First-principles data

La3Ni2Zn4 (C2/m)
functional: r2SCAN
formation energy: -0.34 eV/atom

Sc2Hg2O (Fd-3m)
functional: PBEsol
density: 8.73 g/cm³
energy above competing phases: 91 meV/atom
states at Fermi level: 0.51 per eV per atom

RbHgTe (Imm2)
functional: r²SCAN+rVV10
mean Bader charge (Rb): 0.77 e
mean Bader charge (Hg): -0.03 e
mean Bader charge (Te): -0.74 e

Pnma Ni2Si(001) on P6/mmm TiB2(10-12)
functional: r²SCAN+rVV10
work of separation: 4.41 J/m²
shortest distance across: 2.01 Å
contact potential: 1.34 eV

MgRh2Si (Fm-3m)
functional: r2SCAN
formation energy: -0.80 eV/atom

amorphous La2Si2O7, point defect Re_Si, avg. over sites
functional: HSE06
remark: this method failed its lab check; a learned potential made the glass
transition level above valence band (0/-1): 3.92 eV
transition level below conduction band (0/-1): 1.92 eV
transition level above valence band (+2/0): 2.84 eV
transition level below conduction band (+2/0): 2.99 eV

ZrPdZn11 (P-1), point defect Pd_Zn[0] (next to 1 Pd, 9 Zn and 2 Zr), 26-atom host supercell
functional: HSEsol
density of states within about 0.4 eV of the Fermi level: 0.283 states/eV per atom

BaBiZnF7 (P21/c)
functional: r²SCAN shifted to the HSE06 gap + SOC
refractive index at 589 nm (at 18° from a): 1.66
refractive index at 589 nm (at 21° from c): 1.68
refractive index at 589 nm (along b): 1.69

SrZnAsF (P4/nmm), holes in the valence band
functional: r²SCAN + SOC
remark: The undoped crystal's own electrons and holes change the coefficient by 10 μV/K or more up to 10¹⁸ per cm³ at 900 K, and the second set's often at heavier doping and lower temperature too. Those values hang on the gap, and on giving electrons and holes the same relaxation time. r2SCAN usually makes a gap too narrow. HSE06 gives these bands a gap of 1.42 eV
Seebeck coefficient at 900 K (doping 1e+18 per cm³): 617 μV/K
Seebeck coefficient at 900 K (doping 1e+19 per cm³): 502 μV/K
Seebeck coefficient at 900 K (doping 1e+20 per cm³): 307 μV/K
Seebeck coefficient at 900 K (doping 1e+21 per cm³): 123 μV/K

Zn2GeO4 (P4122), conduction electrons
functional: HSE06 + SOC
Seebeck coefficient at 300 K (doping 1e+18 per cm³): -329 μV/K
Seebeck coefficient at 300 K (doping 1e+19 per cm³): -148 μV/K
Seebeck coefficient at 300 K (doping 1e+20 per cm³): -40 μV/K

NdPaN2Se (I4mm)
functional: r2SCAN
remark: 4f levels left out
energy above hull: 45 meV/atom
density: 8.34 g/cm³

C6H3N3O2S (P21/c)
functional: r²SCAN+rVV10
volume: 10.8 Å³/atom
experiment: volume 11.31 Å³/atom (150 K, diffraction)

TiNb7 (I4/mmm)
functional: r2SCAN
colour CIELAB (L*): 77
colour CIELAB (a*): 2
colour CIELAB (b*): -3
colour CIELAB (C*): 3

PbCd(BO3)2 (R-3)
functional: r²SCAN+rVV10
computed band gap: 1.82 eV

Sc2TiZnN (P4/mmm), uniaxial strain ε = -1.5% along [001]
functional: PBEsol
volume: 15.2 Å³/atom

Cu3Cr8SnS16 (R3m), T/K = 600
functional: r2SCAN
cubic forces at classical thermal displacements percent of harmonic: 24
four phonon percent of heat carrying phonons scattering: 9
tunnelling percent of conductivity: 7

C12H6Cl4 (C2/c)
functional: HSE06
computed band gap: 4.00 eV

HfTi2Al5 (I4/mmm)
functional: r²SCAN with the coupling to phonons
Sommerfeld coefficient γ in r2SCAN: 13.66 mJ/(mol K²)

Ti4ZnSiC2 (P-6m2)
functional: PBEsol
lowest optical phonon at the zone centre (negative if imaginary): 95.91 cm⁻¹
resistivity from phonons at 300 K (in the basal plane): 18.09 μΩ cm
resistivity from phonons at 300 K (along c): 110.9 μΩ cm
electron-phonon coupling constant λ: 0.295
electrons' mean free path at 300 K: 7.631 nm

SrIrPdGaSn (P4/nmm)
functional: r2SCAN
states at the Fermi level per eV per atom of its element (Sn 5p): 0.28

HfSiO4 (I41/amd), point defect Mo_Si
functional: HSE06
emission width at 300 K (hole capture at charge 0): 0.74 eV

FrScO2 (I-42d)
functional: r2SCAN
bulk modulus: 51 GPa

Ag4Cu (Immm)
functional: PET-MAD-S 1.6 (machine-learned potential)
lowest optical phonon at the zone centre (negative if imaginary): 59.69 cm⁻¹

amorphous Si32.1Ca7.5O37.4N22.9
functional: r²SCAN+rVV10
remark: a learned potential made the glass; the cells have voids; this method failed its lab check; its conductivities tend to be low
Allen-Feldman thermal conductivity at 300 K: 0.966 W/(m K)
thermal diffusivity at 300 K: 0.498 mm²/s